First-principles data

[r2SCAN+rVV10] hcp Ar in P63/mmc: energy above hull = 0.0 meV/atom, cohesive energy = 0.11 eV/atom, density = 1.90 g/cm³ [expt.: Ar (solid, Fm-3m): cohesive energy 7.5 kJ/mol, or 0.0777 eV per atom, density 1636 kg/m³ (solid)]
[HSE06 hybrid DFT] škáchaite (CaCoC2O6), (10-14) surface, O termination above O and C, from the bulk band edges: surface ionization energy = 6.91 eV
[r2SCAN with HSE06 band edges] BeGeP2 in I-42d, #122, point defect P_Ge, in the growth environment that most promotes this defect (remark: further charges may be stable): formation energy with Fermi level at valence band top (charge +1) = -0.22 eV, formation energy with Fermi level at valence band top (charge 0) = 1.25 eV
[r2SCAN+SOC] HfCa6O8 in Fm-3m, #225, holes: highest power factor over relaxation time (300 K) = 17 ×10¹⁰ W/(m K² s), highest power factor over relaxation time (600 K) = 27 ×10¹⁰ W/(m K² s), highest power factor over relaxation time (900 K) = 32 ×10¹⁰ W/(m K² s)
[r2SCAN meta-GGA] Ca6Sn2O in P-3m1: volume = 26.4 Å³ per atom
[r2SCAN meta-GGA] Sn3Ba5 in I4/mcm, #140, (0 0 1) surface, half a layer of Sn termination above 2 Ba: outer atoms move out from slab middle (Sn) = -0.74 Å
[r2SCAN meta-GGA] AgLa in Cmcm, #63: shear modulus = 9.2 GPa, Young's modulus = 26.1 GPa, Poisson ratio = 0.41, density = 7.13 g/cm³, hydrostatic bulk modulus = 48.8 GPa, universal anisotropy index = 2.6 [expt.: AgLa (Pm-3m): bulk modulus 48.9 GPa (270 K, from measured elastic constants)]
[r2SCAN+rVV10] amorphous As25Ge7Sb6Te62 (remark: a learned potential made the glass; this method failed its lab check; its conductivities tend to be low): Allen-Feldman thermal conductivity (100 K) = 0.128 W/(m K), Allen-Feldman thermal conductivity (150 K) = 0.132 W/(m K), Allen-Feldman thermal conductivity (200 K) = 0.134 W/(m K), Allen-Feldman thermal conductivity (250 K) = 0.135 W/(m K), Allen-Feldman thermal conductivity (400 K) = 0.136 W/(m K), Allen-Feldman thermal conductivity (500 K) = 0.136 W/(m K)